Calculated properties

According to HSE, Al6C3N2 in R-3m has a calculated energy gap of 2.46 eV.
According to HSE06+D3(BJ), HfZr2S2Se4 in P3m1 (+0.75% isotropic strain within the (0001) plane) has a volume of 23.2 A^3/atom.
At the PBE0 level, ordered Zr0.5Ti0.5O2 in Pmmm (uniaxially strained by -1.2% along [010]) shows a calculated energy gap of 4.18 eV. In the lab, unstrained Zr0.5Ti0.5O2 (alloy, Pbcn) shows a band gap of 3.65 eV (diffuse reflectance at room temperature).
At the r²SCAN level, the Pd-Au-Zn compound Pd4Au3Zn2 in C2/m shows an EFG tensor eigenvalue V_zz for Zn of 1.50 ×10²¹ V/m², an asymmetry parameter of the electric field gradient at Zn of 0.10, an absolute value of eQV_zz/h at the zinc nucleus of 4.42 MHz and a highest zero-field quadrupole resonance frequency of the Zn nuclei of 1.32 MHz.
At the r²SCAN level, the La-Pd-In compound La5PdIn2 in Pbam shows an ε_2^inter(0.5 eV) of 75, an ε_2^inter(0.75 eV) of 57, an ε_2^inter(1 eV) of 38, an ε_2^inter(1.25 eV) of 30, an ε_2^inter(1.5 eV) of 24 and an ε_2^inter(2 eV) of 17.
According to r²SCAN, the Y-Fe-Sn compound Y3Fe2Sn4 in P-1 has a magnetic moment per atom of 0.00 μB per atom.
According to r²SCAN, the samarium iridium boride SmIr2B2 in Fddd has a bulk modulus B of 208 GPa.
According to r2SCAN+rVV10, Rb2LiDyBr6 in Fm-3m has a modulus of elasticity in shear of 12.4 GPa, a Young's modulus E of 31.4 GPa, a Poisson ratio of 0.27, a crystallographic density D_x of 4.27 g cm⁻³, an inverse volume compressibility of 22.8 GPa and a universal elastic anisotropy index of 0.02.
According to r2SCAN+rVV10, the aluminum titanium telluride AlTi4Te8 in F-43m has a hull distance of 7 meV/atom, a cohesive energy of 4.13 eV/atom, a crystallographic density D_x of 5.76 g cm⁻³ and a heat of formation with spin-orbit effects included of -0.784 eV/atom.
According to r2SCAN+rVV10, Tc3Se4Cl in P-1 has a hole DOS mass m_dh of 0.67 m₀, an effective DOS N_v (T = 300 K) of 1.4e+19 cm^-3 and an energy separation between the two highest valence bands of 0.10 eV.
At the r²SCAN level, ScGeSe in P4/nmm shows a plasma frequency of 5.4 eV, an RMS Fermi speed of 0.83 ×10⁶ m/s, an Allen–Dynes logarithmically averaged phonon energy of 16 meV, an Allen–Dynes root-mean-square phonon frequency ω_2 of 18 meV, an EPC constant λ × second moment of the phonon energy ⟨ω²⟩ of 180 meV² and an energy below which phonons contribute 50% of the EPC constant λ of 16 meV.
At the r²SCAN level, the Mg-Pd-Cu compound Mg6Pd5Cu in Immm shows a hyperbolic window width of 0.00 eV and an average interband contribution to Im(ε) in the 800–2500 nm range of 13.
According to r²SCAN, A-type Y2O3 in P-3m1 ([0001], [11-20] shear strain component = +5.4%) has a lowest zone-center optical phonon frequency (negative if imaginary) of 138.7 cm^-1, an average high-frequency dielectric constant of 4.115 and a static refractive index n(0) averaged over directions of 2.028. Experiment gives unstrained Y2O3 (Ia-3) an electronic permittivity of 3.72 (square of refractive index) and a refractive index of 1.9 (infrared).
According to optB88-vdW, BiVO4 in I41/amd (on the lattice of YVO4) has a calculated lowest direct bandgap of 2.317 eV.
At the r2SCAN+SOC level, phosphorus replacing germanium (site 5 of 5) in ordered Ge2.5Si1.5C3 in Cm (1-in-20 replacement) shows a D(E) averaged from about 0.4 eV below to about 0.4 eV above E_F of 0.148 states/eV per atom.
At the rev-vdW-DF2 level, the copper mercury indium telluride CuHgInTe3 in Cm shows a calculated highest occupied to lowest unoccupied eigenvalue gap of 0.000 eV.
According to r²SCAN, Sc5CSe2 in Pbam has a D(E_F) of 0.56 per eV per atom.
At the r2SCAN+rVV10 level, Tl5AsTe in P2_1/m shows a ρλ along the worst axis of 196 ×10⁻¹⁶ Ω m².
According to r²SCAN, the zirconium cobalt phosphide ZrCo5P2 in Immm has a volume of 11.7 A^3/atom.
According to r2SCAN+rVV10, WMoSe4 in P-6m2 has an average on-site force constant of W of 374 N/m, an average on-site force constant of Mo of 356 N/m and an average on-site force constant of Se of 197 N/m.
At the r2SCAN+rVV10 level, a film of orthorhombic ZrSi2 (001) on cubic C (110) shows a shortest interatomic distance across the interface of 1.91 Å.
At the r²SCAN level, a (011) slab of Ca-Cu-Al compound CaCu5Al7 in Imm2 (CaCu2-terminated, with CuAl beneath) shows a WF of 3.07 eV.
At the r2SCAN+U level, the strontium nickel vanadium oxide SrNi2V2O8 in I4_1cd (temperature: 600 K) shows a κ_ph of 1.4 W/m·K, an isotopically pure κ_ph of 1.4 W/m·K, a lattice thermal conductivity at a crystallite size of 100 nm of 1.3 W/m·K, a lattice contribution to the thermal diffusivity of 0.45 mm²/s, a volumetric heat capacity at constant volume of 3.19 MJ/(m³ K) and an anharmonic phonon linewidth as a percentage of phonon frequency (weighted by heat capacity) of 5.5.
According to r²SCAN, the scandium indium sulfide Sc2InS in R-3m has a plasma frequency of 3.8 eV, an RMS Fermi speed of 0.48 ×10⁶ m/s, a N_↑(E_F) + N_↓(E_F) of 0.49 per eV per atom, an electron-phonon coupling strength of 0.32, an electron-phonon coupling parameter for transport of 0.37 and a median phonon energy weighted by α_tr²F(ω)/ω of 14 meV.